DFT results

| formula | symmetry | case | method | result | expt. |
|---|---|---|---|---|---|
| As1 Rb2 Sb1 Sn2 | P3m1 | - | r2SCAN+rVV10 | mean Bader charge (Rb) 0.72 e; mean Bader charge (Sn) 0.12 e; mean Bader charge (Sb) -0.71 e; mean Bader charge (As) -0.97 e | - |
| S1 Te3 V1 W1 | P3m1 | spin-polarized, FM | rev-vdW-DF2 | net moment 0.1 μB/atom | - |
| RbGd3F10 | P63mc | at 300 K | r2SCAN | frequency below which heat is carried (50%) 40 cm-1; frequency below which heat is carried (90%) 84 cm-1 | - |
| Au4 Ca2 Ga3 Sb1 | P$\bar{4}$m2 | - | r2SCAN | colour CIELAB (L*) 81; colour CIELAB (a*) 1; colour CIELAB (b*) 8; colour CIELAB (C*) 8 | - |
| α-BaZn$_2$As$_2$ | - | - | vdW-DF3-opt2 | volume 23 Å³/atom | volume = 23.19 Å³/atom (diffraction) |
| AcTlSe2 | R-3m | - | r2SCAN | static permittivity 20 | - |
| I4 Sn1 Sr1 | C2/m | - | r2SCAN+rVV10 | mean Bader basin volume (Sr) 20.3 Å³; mean Bader basin volume (Sn) 25.5 Å³; mean Bader basin volume (I) 52.5 Å³ | - |
| Nb2Ru3Sn2 | R3m | +0.75% shear strain between [1-100] and [11-20] | PET-OMAD-S (machine-learned potential) | energy relative to the unstrained cell 0.259 meV/atom; shear stress 0.622 GPa | - |